1. cadmium telluride (CdTe): Stillinger-Weber (force field) volume 34.4 Å³ per atom [experiment: volume = 34.01 Å³/atom (diffraction)]